Calculated properties

InGaAlSb3 (space group Imm2, No. 44) was studied in r2SCAN+rVV10, where its K/G equals 1.83, its longitudinal acoustic velocity equals 4.19 km s⁻¹, its transverse wave speed cT equals 2.35 km s⁻¹, its vm equals 2.62 km s⁻¹, its Debye temperature θD equals 249 K and its κ_min equals 0.51 W/(m·K).

Within MEAM (force field), D022 VPt3 (space group I4/mmm) (-2.4% biaxial strain in the (001) plane) is found to have a volume of 14.2 Å³ per atom. When unstrained VPt3 (I4/mmm) is measured, the volume is 14.58 Å³/atom (diffraction).

Ba2FeO4 (space group P21/c) was studied in r2SCAN+U, where its r.m.s. amplitude of vibration of barium parallel to the a axis at 298 K equals 0.107 Å, its √⟨u_b²⟩ of Ba at 298 K equals 0.090 Å, its root-mean-square displacement of barium along the c axis at 298 K equals 0.096 Å, its r.m.s. amplitude of vibration of iron parallel to the a axis at 298 K equals 0.082 Å, its √⟨u_b²⟩ of Fe at 298 K equals 0.078 Å and its root-mean-square displacement of iron along the c axis at 298 K equals 0.083 Å.

Within RPA, on RPBE's structures, the (0001) surface of rhombohedral Al4C3 (space group R-3m) (sites: 2) is found to have a CO adsorption energy E_ads calculated within the random-phase approximation (RPA) of -0.09 eV.

Within r²SCAN, CaAg4Sb2 (space group R-3m, No. 166) is found to have a lowest q = 0 optical phonon frequency ν_opt (minus sign if imaginary) of 45.91 cm-1.

In4Sb (space group P-3m1, No. 164) (constrained to the In4Bi lattice) was studied in r²SCAN, where its density of states within about 0.2 eV of the Fermi energy equals 0.422 states/eV per atom.

Antisite N on the O sublattice in Zn2GaO2N (space group Cmc21, No. 36) (equilibrated with the crystal's decomposition phases) was studied in r2SCAN with HSE06 band edges, where its energy of formation for net charge +1 with the electron chemical potential at the VBM equals 2.16 eV, its energy of formation for net charge 0 with the electron chemical potential at the VBM equals 2.06 eV and its energy of formation for net charge -1 with the electron chemical potential at the VBM equals 3.40 eV.

LaAg4Zn (space group F-43m) was studied in r²SCAN, where its dNN(Ag–Ag) equals 2.77 Å, its shortest Ag–Zn bond length equals 3.27 Å and its shortest La–Ag bond length equals 3.27 Å.

BaHI (001) on Ta2O5 (110) was studied in r2SCAN+rVV10 with HSE06 band edges, where its VBO (film relative to the substrate) equals 0.743 eV and its CBO (film relative to the substrate) equals -0.451 eV.

AcScO2S (space group P4mm, No. 99) was studied in r2SCAN + SOC, where its valence-band spin-splitting energy equals 0.00 meV and its CB spin splitting equals 1 meV.

CaYRhGe2 (space group C2/m) was studied in r²SCAN, where its plasma frequency equals 2.29 eV, its root-mean-square Fermi velocity equals 3.17 ×10⁵ m/s, its interconnect figure of merit ρλ equals 32.1 ×10⁻¹⁶ Ω m², its lowest free-carrier plasma energy equals 1.60 eV, its ħω_p (max) equals 2.83 eV and its ρλ product along the best axis equals 21.3 ×10⁻¹⁶ Ω m².

Within r2SCAN+rVV10, ordered Cs0.5Rb0.5InCl2 (space group P2/m, No. 10) is found to have an E_hull of 126 meV atom⁻¹, an atomisation energy per atom of 3.11 eV atom⁻¹ and a volumetric mass density of 3.50 g/cc.

Within HSE06, substitutional H on the O site in non-crystalline Te33.33O66.67 (remark: this method failed its lab check; a learned potential made the glass) is found to have a standard deviation over sites of the +1/0 transition level above the valence band edge of 0.23 eV, a standard deviation over sites of the 0/-1 transition level above the valence band edge of 0.52 eV and a standard deviation over sites of the +1/-1 transition level above the valence band edge of 0.31 eV.

RbFeIrO6 (space group C2, No. 5) was studied in r2SCAN+U, where its iron site moment equals 3.19 μB and its iridium site moment equals -0.60 μB.

Within PBEsol, a (100)-oriented IrAl3 surface (space group Pnma, No. 62) (d_slab = 10.6 Å) is found to have a work function of 4.94 eV.

WSi2/SiGe (110) was studied in r2SCAN with HSE06 band edges, where its ΦBn equals 0.711 eV and its ΦBp equals 0.323 eV.

Within r2SCAN+DMFT at 600 K with U = 5.8 eV and a fixed double counting, Ruddlesden–Popper Sr4V3O10 (u: 5.8, double counting: fixed, bands: r2scan, kelvin: 600) is found to have a relative resistivity variation (assumed scattering rate 1/τ → 0.1/τ) of 64 %.

Within r²SCAN, La2Au4Zn3Ge (space group P-4m2, No. 115) is found to have a wavelength of the dip in R(λ) of 690 nm and a reflectivity at the bottom of the spectral dip of 62 %.

Within r²SCAN, CaFe2Si2 (space group I4/mmm) is found to have a ρ × λ (worst axis) of 44.5 ×10⁻¹⁶ Ω m².

Within PBEsol, HfZr3SiO10 (space group R3m, No. 160) is found to have a volume of 10.2 Å³ per atom.

InS (space group R3m, No. 160) was studied in r2SCAN + SOC, where its undoped electrical conductivity over relaxation time along the a axis at 900 K equals 0.0016 ×10¹⁸ per Ω m s and its conductivity-to-relaxation-time ratio (undoped, c direction, 900 K) equals 0.0033 ×10¹⁸ per Ω m s.

WPd4 (space group I4/mmm, No. 139) was studied in LDA, where its theoretical E_gap equals 0.00 eV.

Within r2SCAN+rVV10, MgZnTe2 (space group R3m) is found to have an electric field gradient Vzz at Mg of -0.017 ×10²¹ V/m², an asymmetry parameter of the electric field gradient at Mg of 0.00, an abs(CQ) for Mg of 0.079 MHz, a Mg NQR frequency ν_NQR (highest line) of 0.024 MHz, an electric field gradient Vzz at Zn of -0.33 ×10²¹ V/m² and an asymmetry parameter of the electric field gradient at Zn of 0.00.

V2Ga5/AlSb (110) was studied in r2SCAN with HSE06 band edges (remark: this method failed its lab check), where its ΦBn equals 0.96 eV and its ΦBp equals 0.61 eV.